Calculated properties

Within r2SCAN+rVV10, CsCoScSe$_3$ [Cmcm, No. 63] is found to have an occupied Se 4p band center relative to the valence band maximum of -2.54 eV. A neutral lanthanum vacancy in Chevrel-phase LaMo$_6$Se$_8$ (La-rich) was studied in r2SCAN, where its unrelaxed defect formation energy equals 5.31 eV. Within HSE06 + spin-orbit coupling, Ge/Si0.375Ge0.625 on Si0.3125Ge0.6875(001) is found to have a conduction band lineup (second layer measured from the first layer) of -0.157 eV, a valence band lineup (first layer measured from the second layer) of 0.363 eV, a computed band gap E$_g$ of the first layer of 0.699 eV and a computed band gap E$_g$ of the second layer of 0.906 eV. Sc$_7$Ge$_2$Te$_2$ [Imm2, No. 44] was studied in r2SCAN, where its number of electrons in occupied 5s states per Te atom equals 1.7, its Te 5s-band center vs. E$_F$ (occupied states) equals -12.70 eV, its number of electrons in occupied 5p states per Te atom equals 4.6 and its Te 5p-band center vs. E$_F$ (occupied states) equals -4.44 eV. Within r2SCAN+rVV10, MgSeO$_3$·6H$_2$O [R3, No. 146] is found to have a vibrational Helmholtz free energy at 50 K of 197 meV per atom, a vibrational Helmholtz free energy at 100 K of 195 meV per atom, a vibrational Helmholtz free energy at 200 K of 189 meV per atom, a vibrational Helmholtz free energy at 298 K of 178 meV per atom, a vibrational Helmholtz free energy at 600 K of 121 meV per atom and a vibrational Helmholtz free energy at 1000 K of 5 meV per atom. Within r2SCAN, SrPtAu [Imma, No. 74] is found to have a DOS at E$_F$ of 0.24 per eV per atom. Interstitial Co in ZrO2 [Pca21] was studied in r2SCAN with HSE06 band edges (remark: further charges may be stable), where its zero-phonon line (ZPL) for electron capture at q = +2 equals 2.91 eV, its relaxation energy for electron capture in charge state +2 equals 1.13 eV, its average phonon energy for electron capture in charge state +2 equals 68 meV, its lower bound on the HR factor for electron capture at charge +2 equals 16.7, its classical nonradiative multiphonon (NMP) barrier for electron capture in charge state +2 equals 0.69 eV and its peak photon energy emitted if electron capture by the +2 charge state is radiative equals 1.77 eV. LiSiB [F-43m] was studied in HSE06, where its computed bandgap energy equals 0.68 eV. half-Heusler NbIrGe [F-43m] was studied in PBEsol, where its formation enthalpy equals -0.62 eV atom⁻¹. ordered Hf$_{0.5}$Ti$_{0.5}$S$_2$ [P2/m, No. 10] was studied in HSE06 + spin-orbit coupling, where its intrinsic S at 600 K equals 127 μV/K and its intrinsic S at 900 K equals 107 μV/K. Within r2SCAN+rVV10, AgCoO$_2$(0001) on top of Ta$_3$N$_5$(001), lattice match 2 is found to have a work of separation W$_{sep}$ of 1.92 J m-2, a shortest distance across the interface of 2.13 Å and an interface dipole of 0.148 eV. Within SevenNet-l3i5 (machine-learned potential), L11 PtCo is found to have an atomic volume of 13.7 Å^3/atom. In the lab, PtCo (P4/mmm) shows a volume of 13.34 Å³/atom (diffraction).